{"formula": "Pt2Ge2TeSe", "sg": "#4", "case": "uniaxial strain ε = -2% along [010]", "xc": "PET-OMAD-S (machine-learned potential)", "average volume per atom [Å³/atom]": 19.2}
{"formula": "C10H10ClNO4", "sg": "#11", "xc": "r2SCAN+rVV10", "average volume per atom [Å³/atom]": 9.5}
{"formula": "RbSeH", "sg": "#11", "xc": "r2SCAN+rVV10", "average volume per atom [Å³/atom]": 28.2}
{"formula": "Cu3Ge2Sb5", "sg": "#1", "xc": "r2SCAN+rVV10", "average volume per atom [Å³/atom]": 22.6}
{"formula": "Mg4Sc3S8", "sg": "C2/m", "xc": "r2SCAN", "average volume per atom [Å³/atom]": 18.7}
{"formula": "MgPt3Zn2", "sg": "#65", "xc": "r2SCAN", "average volume per atom [Å³/atom]": 14.6}
{"formula": "Ba2ZnBi3", "sg": "#25", "xc": "r2SCAN+rVV10", "average volume per atom [Å³/atom]": 36.8}
{"formula": "Li3In2", "sg": "#166", "xc": "r2SCAN", "average volume per atom [Å³/atom]": 18.9, "measured": "volume = 19.18 Å³/atom (diffraction)"}